Computed values

Task: estimate the DFT (r2SCAN) result for BaSrSiO4 (P212121).
Answer: V/N 15 Å3/atom

Task: estimate the DFT (r2SCAN) result for eta-carbide Mo3Ni3C.
Answer: K_0 283 GPa

Q: What does HISS give for Al2TaAsO8 (Cmmm)?
A: The K_0 is 258 GPa.

Q: What does r2SCANh give for β-GaS (P63/mmc)?
A: The V/N is 22 Å3/atom.
In the lab, it shows a volume of 21.57 Å³/atom (diffraction).